monoclinic Ag3CoMnNiO6 (C2)
functional: r²SCAN+U
average volume per atom: 11.5 Å³/atom

monoclinic Ba2CaS4Sn (P2/m)
functional: r²SCAN+rVV10
average volume per atom: 28.0 Å³/atom

trigonal InNi2PdSb (P3m1), under 7.5 GPa pressure
functional: r2SCAN meta-GGA
average volume per atom: 15.6 Å³/atom

Er3Si3O10F (P21/c)
functional: r2SCAN meta-GGA
average volume per atom: 12.1 Å³/atom
experiment: volume = 12.17 Å³/atom (diffraction)

orthorhombic Cu2GeS2Se (Imm2)
functional: r2SCAN meta-GGA
average volume per atom: 19.3 Å³/atom

orthorhombic BNaO2 (Cmc21), -1.5% axial strain in the [010] direction
functional: DFT-LDA
remark: doubtful: it relaxed to a cell whose proportions differ from the given one's by over 8%
average volume per atom: 12.1 Å³/atom
experiment: unstrained BNaO2 (R-3c): volume = 11.08 Å³/atom (diffraction)

orthorhombic AgBaSbSn (Cmcm)
functional: r2SCAN meta-GGA
average volume per atom: 30.1 Å³/atom

Sc2Hf3ZrC3N3 (Pmma)
functional: r2SCAN meta-GGA
average volume per atom: 12.1 Å³/atom